We ran AM05 on GaBPSb (P3m1, #156) and found that its volume is 19.3 Å³ per atom.
We ran r²SCAN on BaB2C6 (Cm) and found that its volume is 13.4 Å³ per atom.
When BiGaN2 (P-4m2, #115) is calculated with PET-MAD-S 1.6 (machine-learned potential), the volume is 15.6 Å³ per atom.
Measurements on YPO4 (I41/amd) find a volume of 11.90 Å³/atom (diffraction). When xenotime yttrium(III) phosphate (I41/amd, #141) is calculated with r²SCAN, the volume is 12.0 Å³ per atom.